formula, symmetry, system, theory, remark, result, observed
Pb₂GdSbO₆, C2/m, -, DFT (r2SCAN), -, gadolinium site moment 6.84 μB, -
interface between Al₃Sc(111) and C49-structured HfSi₂(101), -, -, r²SCAN+rVV10, -, ideal work of separation (W_sep) 2.30 J m⁻²; Wad (capped at 2γ_metal) 2.30 J m⁻²; Young–Dupré contact angle 58 °; interlayer distance at the interface 1.91 angstrom, -
γ-Mg₂SiO₄, -, -, r²SCAN0, -, V/N 9.2 Å^3/atom, volume = 9.36 Å³/atom (diffraction)
a-Hf₂Si₂N₂O₅, -, "interstitial C atom, ⟨…⟩ over sites", hybrid DFT (HSE06), this method failed its lab check in oxides; a learned potential made the glass, (0/-2) transition level above the valence band 2.70 eV; (0/-2) transition level below the conduction band 1.69 eV; (+2/-2) transition level above the valence band 2.49 eV; (+2/-2) transition level below the conduction band 1.90 eV, -
Cs4Rb4ZnHgBi4, C2/m, at 0.5 GPa, r²SCAN+D3(BJ), -, V/N 50.6 Å^3/atom, -
Ag₂Pd(NO₂)₄, P2₁/c, -, DFT (r2SCAN), -, V/N 13.2 Å^3/atom, -
Ca(111) (Fm3̄m)/LiRhO₂(0001) (R3̄m) interface, -, -, r²SCAN+rVV10, -, shortest film–substrate distance 2.18 angstrom; potential step due to the interface dipole 1.67 eV, -
Li₂Pb₂NpO₆, P3̄, -, r²SCAN+rVV10 shifted to the HSE06 gap, -, static refractive index n(0) 2.13; ε∞ 4.52; n at 589 nm 2.21; long-wavelength Δn 0.006; birefringence at 589 nm 0.010; Abbe value 18, -
Sr2AgAuO4, C2/m, "(010) surface, ending in AgAuO2 over O, from the bulk band edges", DFT (r2SCAN), -, CBM depth below vacuum 4.55 eV, -
Fm-3m Al(110) on I4/mcm CsN3(100), -, -, r²SCAN+rVV10 with HSE06 band edges, this method failed a lab check: a barrier's change between two metals on one substrate, φBn 1.35 eV; φBp 4.05 eV, -
ZnMn₃F₈, C222, -, r²SCAN+U, -, hole effective mass along the b axis 24 m_e, -
a-Si₃₁.₉Sc₆.₁O₄₀.₃N₂₁.₇, -, -, a learned potential, -, mass per unit volume 2.766 g/cm3; atomic density 78.651 atoms/nm³; average coordination number of the cations 4.227, -
FrK2Cu3P2, R-3m, -, r²SCAN+rVV10, -, ΔE_hull 0.0 meV atom⁻¹; theoretical density 4.71 g/cm3; SOC-corrected formation energy -0.398 eV per atom, -
BaNi2As2, P-3m1, -, PET-OMat-S (machine-learned potential), without LO-TO splitting, maximum zone-center phonon frequency (no LO-TO splitting) 263 cm⁻¹, "BaNi2As2 (tetragonal ThCr2Si2-type, I4/mmm): highest zone-centre phonon = 235.2 cm⁻¹ (single crystal, 300 K, polarised Raman scattering)"
Ca₂TiPt₃Si₄, P4̄m2, "neutral Ca monovacancy, 30-site supercell, all Δμ = 0 relative to the elemental phases", hybrid DFT (HSE06), doubtful: it includes the strain energy of another functional's geometry, formation energy 4.00 eV, -
La₄ZnIn, P4/mmm, -, PET-MAD-S 1.6 (machine-learned potential), -, lowest optical phonon frequency at Γ (imaginary shown as negative) 15.47 cm⁻¹, -
La₂PdGe₃, Imm2, -, DFT (r2SCAN), "metallic, and in good metals electrons carry most of the heat", Pugh ratio (K/G) 2.18; longitudinal elastic wave velocity (vl) 4.36 km s⁻¹; transverse elastic wave velocity vt 2.32 km s⁻¹; mean acoustic wave velocity 2.60 km s⁻¹; characteristic Debye temperature Θ 271 K; minimum lattice thermal conductivity 0.62 W/(m·K), -
Zr₂Mn₆B, Fm3̄m, 120° magnetic order, DFT (PBEsol), -, total magnetic moment per atom 0.00 μB per atom, -
Cr₂Pd₉Cu, P4/mmm, -, r²SCAN + SOC, -, magnetic anisotropy constant K -0.35 MJ/m³; E_MCA -0.19 meV per magnetic atom, -
KTbS₂, R3̄m, -, mTASK, -, largest single-site spin moment (m_max) 5.792 μB, -
Y₃LiAl₃Ge₂, P6̄2m, -, DFT (PBEsol), -, lowest optical phonon frequency at Γ (imaginary shown as negative) 129.9 cm⁻¹; phonon-induced electrical resistivity parallel to the basal plane at 300 K 31.96 μΩ·cm; 300 K lattice-scattering resistivity along c 38.35 μΩ·cm; λ 0.323; electron mean free path λ (300 K) 7.138 nm, -
CsSeS, P1̄, -, r²SCAN+rVV10 shifted to the HSE06 gap, -, static refractive index n(0) 2.15; ε∞ 4.64; n at 589 nm 2.29; long-wavelength Δn 0.691; birefringence at 589 nm 0.916; energy at which direct absorption first reaches 1 per micrometre 1.81 eV, -
InGaP₂(100) (P4̄m2) [zincblende (110)]/Sr₂SnS₄(010) (Ama2) interface, -, -, r²SCAN+rVV10, -, separation work 0.777 J m⁻²; shortest film–substrate distance 2.65 angstrom; potential step due to the interface dipole 1.76 eV, -
Ca₂TiTaN₄, P2/m, -, DFT (r2SCAN), -, N(EF) with SOC 0.23 per eV per atom; atomisation energy per atom including spin-orbit effects 5.99 eV per atom, -
KMnNpTe₃, P2₁/m, -, r²SCAN+rVV10, -, magnitude of CQ(Mn) 14.1 MHz; highest-frequency Mn NQR line 4.07 MHz, -
CsCoC4O4, I-4, -, DFT (r2SCAN), -, mean net atomic charge of Cs from Bader analysis 0.93 e; mean net atomic charge of Co from Bader analysis 0.59 e; mean net atomic charge of C from Bader analysis 0.88 e; mean net atomic charge of O from Bader analysis -1.26 e, -
LaMn3Fe4O12, Im-3, -, r²SCAN+U, -, total magnetic moment per atom 0.00 μB per atom, -
ordered MoSe₁.₅S₀.₅, P3m1, "S on the Se site, under growth conditions most conducive to the defect, on the 1a site at (0, 0, 0.62)", r²SCAN+rVV10 with HSE06 band edges, -, energy of defect formation with the Fermi level at the gap centre -0.03 eV, -
SrZnOTe, Cmc2₁, -, DFT (r2SCAN), -, mean Sr Bader volume 19.2 Å^3; mean Zn Bader volume 13.9 Å^3; mean O Bader volume 16.3 Å^3; mean Te Bader volume 45.5 Å^3, -
NaPd₃H₂, Cmmm, -, DFT (r2SCAN), -, elastic constant C11 209 GPa; elastic constant C12 79.1 GPa; elastic constant C22 158 GPa; elastic constant C23 81.2 GPa; elastic constant C33 228 GPa; elastic constant C44 38.4 GPa, -
a-Si₂₄.₇Ca₁₀.₉B₆.₃O₃₅.₅N₂₂.₇, -, -, DFT (r2SCAN), a learned potential made the glass, ε(0) 7.974, -
Mn₂Bi₃, R3̄c, -, DFT (r2SCAN), -, total magnetic moment per atom 1.42 μB per atom, -